[DFT (r2SCAN)] LiTiF4 (I-4m2): crystallographic density Dx = 2.94 g/cm³, energy relative to competing phases = 33 meV atom⁻¹, cohesive energy (E_coh) = 5.10 eV per atom
[GLLB-SC] orthorhombic HfF2Br2 (Cmmm, No. 65): calculated band gap = 4.71 eV
[DFT-PBEsol] cubic NaSbF6 (Fm-3m, No. 225), at 3 GPa: mean atomic volume = 17.0 A^3/atom [expt.: NaSbF6 (Fm-3m) at ambient pressure: volume 17.13 Å³/atom (diffraction)]
[r2SCAN+rVV10] monoclinic ScIn2P3S12 (C2, No. 5), no spin: calculated band gap = 2.03 eV
[DFT-PBEsol] WC-type NbN (P-6m2, No. 187), +1% biaxial strain in the (11-20) plane (remark: without LO-TO splitting): highest optical phonon frequency at Γ = 522 cm⁻¹
[DFT-PBE] rhombohedral MgZnSe2 (R-3m, No. 166) (remark: without LO-TO splitting): highest optical phonon frequency at Γ = 259 cm⁻¹
[WC] Cd4Se2STe (Pmm2) (remark: doubtful: it includes the strain energy of another functional's geometry): E_f = -0.50 eV per atom
[r2SCAN+U] tetragonal CrRuO4 (I4_1md, No. 109) (remark: the magnetic order is undecided): spontaneous magnetization = 0.00 T
[DFT (r2SCAN)] LiZn2Al (P-3m1): 300 K resistivity of 8-nm-wide square nanowires calculated with the r²SCAN functional = 16.1 μΩ cm
[PBE] Pt3Sn/Ir/Pt(111) at −1% strain, 150 °C: minimum exchange energy with the second layer = 0.54 eV, adsorption energy (ΔE_ads) for CO = -1.23 eV, C-O bond stretching frequency of CO in the on-top position = 2065 cm⁻¹
[r2SCAN+rVV10] trigonal GaAlHfS5 (P-3m1, No. 164) (remark: or more): maximum directional electron effective mass = 50 mₑ, hole effective mass in the heaviest direction = 50 mₑ
[DFT (r2SCAN)] BeTaN2 (P63mc): G = 138 GPa, Young's modulus E = 352 GPa
[DD-r2SCANH with spin-orbit coupling] orthorhombic SnBr2 (Pnma, No. 62): bandgap difference (lowest direct − fundamental, DD-r2SCANH) = 0.10 eV
[RPBE] c-BN, +2% biaxial strain in the (001) plane: reciprocal of the direction-averaged inverse hole effective mass = 0.521 mₑ, E_strain = 12.77 meV atom⁻¹, avg. in-plane stress (+ = tension) = 16.31 GPa
[DFT-PBE] FeOCl·2H2O (P21): crystallographic density Dx = 1.64 g/cm³, energy relative to competing phases = 6 meV atom⁻¹, cohesive energy (E_coh) = 3.80 eV per atom
[r2SCAN+rVV10 with independent particles and HSE06's gap, where absorption reaches 1 per μm] hexagonal Mg2ZnBN3 (P6_3/mmc, No. 194): photon energy at α = 1 × 10⁴ cm⁻¹ = 2.13 eV